| formula | space group | system | functional | remark | result | experiment |
|---|---|---|---|---|---|---|
| Hf1 Ni12 Zn3 | #123 | - | r²SCAN | - | partial DOS of Hf 5d states at EF per eV and Hf atom 0.27; partial DOS of Ni 3d states at EF per eV and Ni atom 0.66; partial DOS of Zn 3d states at EF per eV and Zn atom 0.022 | - |
| B8 Ru6 V7 | #175 | - | r²SCAN | - | calculated band gap 0.0 eV | - |
| CaSc2O4 (calcium scandate) | #63 | calcium vacancy | r2SCAN with HSE06 band edges | - | PL FWHM (300 K, electron capture, initial charge -1) 0.68 eV | - |
| La2 N2 S1 | #15 | - | r²SCAN | - | elastic shear modulus 54.6 GPa; elastic modulus (E) 137 GPa; transverse contraction ratio 0.25; ρ_calc 5.86 g cm⁻³; bulk modulus 90.4 GPa; universal anisotropy index (5G_V/GR + KV/KR − 6) 0.31 | - |
| Ag1 Pd2 Zn1 | #225 | at 16 GPa | BEEF-vdW | without LO-TO splitting | highest optical phonon frequency at Γ 223 cm^-1 | - |
| Ca1 F6 Re1 | #148 | -2% biaxial strain in the (11-20) plane | HSEsol | - | minimum optical phonon frequency ω_min at the Γ point (imaginary modes negative) 46.98 cm^-1 | - |
| BiFeO3 | P63cm | - | r2SCAN+rVV10 | - | maximum local moment m_max 3.67 μ_B; volume magnetization μ0M 0.00 T; min(E_non-FM) − EFM -214 meV per magnetic atom | BiFeO3 (rhombohedral R3c): saturation magnetisation 0.0149 T (film, 298 K, weak ferromagnetism, maximum field 30 kOe, substrate contribution subtracted, magnetic hysteresis loop); BiFeO3 (rhombohedrally distorted perovskite, R3c): ordered moment 4.11 μB (single crystal, for Fe) |
| CaPd2Ga3 | P6/mmm | - | r²SCAN | - | average net Bader charge per Ca atom 1.41 e; average net Bader charge per Pd atom -0.77 e; average net Bader charge per Ga atom 0.04 e | - |
| Ag1 O8 V3 | #12 | - | r2SCAN shifted to the HSE06 gap | - | refractive index extrapolated to infinite wavelength 2.56; electronic contribution to the dielectric constant 6.53; zero-frequency electronic birefringence Δn(0) 0.404; birefringence (λ = 589 nm) 1.101; direct absorption onset at α = 1 μm⁻¹ 1.46 eV | - |
| SrBi2Nb2O9 | Cmc21 | Bi on Sr's site, in the growth that favours it most | r2SCAN with HSE06 band edges | further charges may be stable | defect formation energy ΔHD,q (q = +1, EF = EV) -2.82 eV | - |
| As1 B2 In2 Sb3 | #25 | - | PET-OMAD-S (machine-learned potential) | - | polycrystalline shear modulus in the Voigt-Reuss-Hill approximation 26.96 GPa; polycrystalline Young's modulus (Hill) 71.19 GPa; Hill-averaged Poisson ratio 0.320; Vickers hardness (empirical model) 4.071 GPa; longitudinal wave velocity of the polycrystalline aggregate 4.111 km/s; isotropic aggregate VS 2.114 km/s | - |
| GaAs0.3125P0.6875/In0.3125Al0.6875As on GaAs(001) | - | - | HSE06 with spin–orbit coupling | - | conduction band offset Ec(In0.3125Al0.6875As) − Ec(GaAs0.3125P0.6875) 0.036 eV; valence band offset Ev(GaAs0.3125P0.6875) − Ev(In0.3125Al0.6875As) 0.062 eV; calculated band gap Eg of GaAs0.3125P0.6875 1.656 eV; calculated band gap Eg of In0.3125Al0.6875As 1.754 eV | - |
| Ba3 Mg4 Y1 | #123 | - | r²SCAN | - | formation energy from the elements 0.0 eV/atom | - |
| Fe1 Pt1 V2 | #123 | - | r²SCAN | - | cell volume per atom 13 Å³/atom | - |
| 10H-silicon carbide | #156 | phosphorus incorporated on the carbon sublattice, site 1a at 0 0 0.68, in the growth that favours it most | r2SCAN with HSE06 band edges | - | defect formation energy ΔHD,q (q = +1, EF = EV) 0.05 eV; defect formation energy ΔHD,q (q = 0, EF = EV) 2.89 eV | - |
| Ga2 Mn1 Ti5 | #139 | - | r²SCAN | - | unscreened plasma frequency 2.91 eV; rms band velocity at the Fermi level 3.30 ×10⁵ m/s; interconnect figure of merit ρλ 19.6 ×10⁻¹⁶ Ω m²; minimum plasma energy ħω_p 2.32 eV; ħω_p (max) 3.17 eV; resistivity × MFP along the best axis 16.8 ×10⁻¹⁶ Ω m² | - |
| Os2Si3 (osmium sesquisilicide) | #60 | - | B3LYP | - | calculated minimum vertical gap between the valence and conduction bands 1.82 eV | band gap 2.3 eV (Ru2Si3 type, orthorhombic, 300 K, direct) |
| Fe1 Mn1 N2 | #122 | - | HSE06 | - | calculated band gap 0.0 eV | - |
| zinc blende gallium(III) phosphide | - | interstitial argon (Ar_i) diffusion, q = 0 | RPA+ on HSE06's orbitals | - | ΔEm for three-dimensional migration 0.91 eV | - |
| CaMg2As2 | P-3m1 | holes | HSE06 with spin–orbit coupling | - | maximum PF/τ at room temperature 4.8 ×10¹⁰ W/(m K² s); maximum PF/τ at 600 K 18 ×10¹⁰ W/(m K² s); maximum PF/τ at 900 K 37 ×10¹⁰ W/(m K² s) | - |
| As4 Cr1 V3 Zr4 | #47 | (112) slab | r²SCAN | - | electron work function 3.9 eV | - |
| MnIr5 | P2/m | (001) surface, ending in 2 Ir over MnIr | r²SCAN | - | surface formation energy 2.1 J/m^2 | - |
| C12H8Cl2N4Pd | #14 | - | r2SCAN+rVV10 | - | formation energy from the elements 0.0 eV/atom | - |
| Sr2FeNbO6 (strontium iron niobate) | #225 | - | HSE06 | - | magnitude of the largest Fe magnetic moment within atomic spheres 4.05 μ_B | - |
| Ag2 Ba1 | #191 | - | HSE06 | - | B0 31 GPa | - |
| SiSe2 | P21/c | (100) surface, ending in Se over Se and Si | r2SCAN+rVV10 | - | calculated band gap at the surface 2.52 eV | - |
| Br3 La6 P1 Si2 | #12 | - | r2SCAN+rVV10 | - | density of states at the Fermi level 0.47 per eV per atom | - |
| Ag1 O8 Sc1 Se2 | #148 | - | r2SCAN shifted to the HSE06 gap | - | n(E ⊥ c) at 589 nm 1.85; c-axis refractive index at 589 nm 1.86 | - |
| Ir6 V1 W5 | #71 | - | r²SCAN | - | calculated band-gap energy (incl. SOC) 0.00 eV | - |
| B2 H1 O9 P2 Rb1 | #14 | - | r²SCAN | - | bulk-to-shear modulus ratio 1.24; vl 5.16 km/s; S-wave velocity VS 3.21 km/s; average sound velocity 3.54 km/s; TD 459 K; amorphous limit of the lattice thermal conductivity 1.2 W m-1 K-1 | - |
| MgTaCu4 | F-43m | +1.5% biaxial strain in the (001) plane, other dimensions held | PBEsol | - | DOS within ~0.2 eV of EF 0.722 states/eV per atom; strain energy per atom 5.831 meV per atom; average of the two in-plane principal stresses (tension taken as positive) 4.635 GPa | - |
| B2 Ni1 O6 Sn1 | #148 | - | r2SCAN+U | - | maximum phonon wavenumber 1389 cm^-1; highest zone-centre LO frequency 1389 cm^-1; DOS-weighted average phonon frequency ωav 547 cm^-1; θD (from mean phonon frequency) 1049 K; maximum phonon gap 284 cm^-1; vibrational zero-point energy 101.7 meV per atom | - |